Computed values

When NbS2 (P63/mmc) is measured, the Sommerfeld coefficient is 18.39 mJ/(mol K²) (below 10 K, from the heat capacity, on a polycrystal). PBEsol+DMFT predicts that 3R-niobium disulfide (NbS2) (+4.5% shear strain between [11-20] and [0001]) has a Sommerfeld coefficient γ of 7.482 mJ/(mol K²).
r²SCAN gives Y12Cu6Ga (Im-3) an energy above the convex hull of 23 meV/atom, an E_coh per atom of 4.20 eV atom⁻¹, a total DOS at the Fermi energy of 0.44 per eV per atom, a bare Sommerfeld coefficient of 19.8 mJ/(mol K²) and a theoretical density of 5.31 g/cm3.